Calculated properties

r2SCAN meta-GGA predicts that In4AlN3As2 in Cm has a volume of 18.5 Å³/atom.

BLYP predicts that alpha-CoI2 in P-3m1 (remark: it relaxed far from the starting structure) has a volume of 56.6 Å³/atom.

r2SCAN-L predicts that CaLaAu2As2 in P-3m1 has a volume of 23.4 Å³/atom.

r2SCAN meta-GGA gives LiC2HO4·H2O in P1 a volume of 9.1 Å³/atom.

GGA-PBEsol predicts that bismuthinite (Bi2S3) in Pnma has a volume of 24.3 Å³/atom. Experimentally, Bi2S3 (Pnma) has a volume of 25.36 Å³/atom (diffraction).

r2SCAN meta-GGA gives Li3NpO4 in Fmmm a volume of 10.4 Å³/atom.

r2SCAN meta-GGA gives Ra3CdNb2O9 in P-3m1 a volume of 15.1 Å³/atom.

r2SCAN+D4 predicts that orthorhombic Ga2Se3 has a volume of 24.7 Å³/atom. Experiment gives Ga2Se3 (Cc) a volume of 24.56 Å³/atom (diffraction).

r2SCAN meta-GGA gives Na2Li2HfO4 in C2/m a volume of 11.9 Å³/atom.

r2SCAN meta-GGA gives ordered AgAlS0.5Te0.5Se in C2 ((001) in-plane biaxial strain of -1%) a volume of 24.9 Å³/atom.

GGA-PBEsol predicts that Cs2SnBrI3 in Immm has a volume of 47.5 Å³/atom.

r2SCAN meta-GGA gives CaPd2Au in P4/mmm a volume of 17.6 Å³/atom.